ScZnAl2 in P4/mmm, #123
functional: isotropic Eliashberg theory in r2SCAN
superconducting temperature by isotropic Eliashberg theory in r2SCAN: 0.0 K

CdMn3Te4 in I-42m, #121
functional: r2SCAN
density: 5.05 g/cm³
cohesive energy: 3.06 eV/atom

Ni3SnPbS2 in R-3m, #166, biaxially strained by +2% in the (0001) plane
functional: PET-MAD-S 1.6 (machine-learned potential)
volume: 17.4 Å³ per atom

InAl2P3 in I-4m2, #119, using the GaAl2P3 cell parameters
functional: HSE06@PBE
computed band gap: 2.15 eV

LaTiTaO6 in C2, #5
functional: PBE
computed least direct gap: 3.59 eV

YCH in C2/m, #12
functional: r2SCAN
density: 4.34 g/cm³
energy above competing phases: 1 meV/atom
cohesive energy: 5.30 eV/atom
states at Fermi level: 0.21 per eV per atom

Cd3TeO6 in R-3, #148
functional: r2SCAN
density: 6.88 g/cm³
energy above competing phases: -60 meV/atom
cohesive energy: 3.57 eV/atom

GaBr in P-3m1
functional: a learned potential, harmonic, on a structure that the potential relaxed and DFT didn't
lowest optical phonon at Γ (negative if imaginary) by a learned potential: 36 cm⁻¹
highest phonon at Γ without the LO shift by a learned potential: 353 cm⁻¹
lowest phonon among the waves that double the cell (negative if imaginary) by a learned potential: 16 cm⁻¹
most imaginary phonon (negative, or 0 if there is none) by a learned potential: 0 cm⁻¹
top of the phonon spectrum by a learned potential: 353 cm⁻¹
mean phonon frequency by a learned potential: 115 cm⁻¹

cubic Na3SbSe4, biaxially strained by +0.5% in the (001) plane
functional: HSE06@PBE
computed smallest direct gap: 1.996 eV

In4Hf3O12 in R3, #146
functional: PBE
density: 8.25 g/cm³
energy above competing phases: 48 meV/atom
cohesive energy: 5.88 eV/atom

SrCaMnAlO5 in Cm, #8
functional: r2SCAN+U+rVV10
density: 4.30 g/cm³

Al2AsSb in P-4m2, +2% biaxial strain in the (001) plane
functional: PBEsol on HSE06 bands+SOC
electron mobility at 300 K (mean over directions): 1365 cm²/(V s)
electron mobility at 300 K (in the strained plane, on average): 1351 cm²/(V s)
electron mobility at 300 K (normal to the strained plane): 1393 cm²/(V s)
hole mobility at 300 K (normal to the strained plane): 361.6 cm²/(V s)

sillimanite (Al2SiO5)
functional: HSE06
formation energy: -3.06 eV per atom
experiment: formation enthalpy = -2587.8 kJ/mol (sillimanite, 298 K)

ZrSSe in P3m1, #156, two-dimensional (2D) nanosheet, layer number N = 1
functional: rev-vdW-DF2
cleavage energy: 0.32 J/m²

HfTa2C3 in I4/mmm
functional: PBEsol
volume: 11.3 Å³ per atom

MnReBr2Cl4 in C2
functional: r2SCAN+U
largest atomic moment: 4.48 μB
magnetisation: 0.00 T
lead of parallel spins over the best other order: -11 meV per magnetic atom

WIrGe2 in Fm-3m, #225
functional: PBEsol
elastic Debye temperature: 295.5 K

CsV3O8 in Cm, #8, spin-paired calculation
functional: r2SCAN
density: 3.30 g/cm³
cohesive energy: 5.61 eV/atom

LiZn2O(BO3) in Pc, #7
functional: G0W0@r2SCAN
least direct gap by G0W0 from r2SCAN: 5.17 eV
excess of the least direct gap over the band gap by G0W0 from r2SCAN: 0.00 eV

Ba2NCl in R-3m, #166
functional: LDA
remark: doubtful: it includes the strain energy of another functional's geometry
formation energy: -1.54 eV per atom

CaLa2S4 in I-42d, #122
functional: r2SCAN
hole mass in the heaviest direction: 1.06 mₑ
holes' distance to the next band at their edge: 0.00 eV
electrons' least distance to the next band, among the states near their edge: 0.03 eV
holes' least distance to the next band, among the states near their edge: 0.00 eV

ordered Hg0.5Zn0.5Se in P3m1, #156
functional: PBE
remark: without LO-TO splitting
highest zone-center phonon frequency: 194 cm⁻¹

Li2GeO3 in C2/m, #12
functional: the RPA on the volume (on PBEsol's orbitals)
volume by the RPA: 8.39 Å³ per atom
experiment: Li2GeO3 (Cmc21): volume = 10.66 Å³/atom (diffraction)

MoCl3·H2O in P-1
functional: PBE
computed least direct gap: 1.44 eV

Na3Li5O4 in P-43m
functional: PBEsol
formation energy: -1.52 eV per atom

cubic TiS2 in Fd-3m, (001) surface, 4.8 Å film
functional: PET-OMat-S+D3(BJ) (machine-learned potential)
surface energy: 0.67 J/m²

KZnP in P6_3/mmc, #194
functional: r2SCAN
volume: 24.2 Å³ per atom
experiment: volume = 24.48 Å³/atom (diffraction)

Zr2V3Os in P6_3/mmc, #194
functional: r2SCAN
net magnetic moment: 0.00 μB per atom

ordered In0.5Ga0.5N in P3m1, #156, -3% (0001) biaxial strain, out-of-plane dimension fixed
functional: LDA
computed band gap: 0.60 eV
experiment: In0.5Ga0.5N (alloy, wurtzite, P63mc): band gap = 1.75 eV (film, 295 K, optical absorption)

LiTlSb2 in P4/mmm, #123
functional: r2SCAN
formation energy: -0.19 eV per atom

Ru2TiGe in Fm-3m
functional: PBE
density: 9.53 g/cm³
energy above competing phases: -166 meV/atom
cohesive energy: 6.31 eV/atom
states at Fermi level: 0.03 per eV per atom

BaLaCuTe3 in Cmcm, #63
functional: r2SCAN+rVV10
bulk modulus: 38 GPa